compound & space group & case & method & result & observed \\
\hline
W & Pm-3n & La substituting for W (12-fold site), 3.12% La & HSE06 hybrid DFT & mean density of states in a window of roughly ±0.4 eV centred on E_F 0.432 states/eV per atom & - \\
AgMn3Ti8 & P4/mmm & - & GGA-PBEsol & elastic stiffness constant C33 196.6 GPa; elastic stiffness constant C44 2.38 GPa; polycrystalline Poisson's ratio ν (Hill average) 0.428 & - \\
Pu3K5O12 & P-62m & - & r2SCAN meta-GGA & modulus of elasticity in shear 26.1 GPa; Young's modulus (Y) 66.5 GPa; negative ratio of transverse to axial strain 0.28; crystal density 5.46 g/cm3; inverse volume compressibility 45.7 GPa; A_U 1.7 & - \\
Ru2CaBa3O9 & P-3m1 & - & r2SCAN meta-GGA & K/G 1.69; P-wave velocity V_P 6.13 km/s; speed of sound (transverse waves) 3.53 km/s; mean sound velocity v_m 3.92 km/s; Debye temperature θ_D 484 K; theoretical minimum κ_L 1.3 W/(m·K) & Ru2CaBa3O9 (P63/mmc): Debye temperature 360 K (polycrystal, calorimetric, heat capacity) \\
TmNa2RbF6 & R3 & interstitial F (F_i) & r2SCAN with HSE06 band edges & emission linewidth at 300 K for electron capture by the 0 charge state 0.97 eV & - \\
MgSiP2 & Pna21 & - & HSE06 hybrid DFT & calculated min. direct gap 2.67 eV; calculated E_g^SOC 2.54 eV & MgSiP2 (chalcopyrite, I-42d): band gap 2.34 eV (UV-vis-NIR transmittance) \\
Sr2Ir3Rh & R-3m & Na substituting for Sr, 1 in 8 & HSE06 hybrid DFT & substitution energy E_sub 1.09 eV & - \\
CuNi2Y2 & Immm & - & r2SCAN meta-GGA & ρλ along the worst axis 24.7 ×10⁻¹⁶ Ω m² & - \\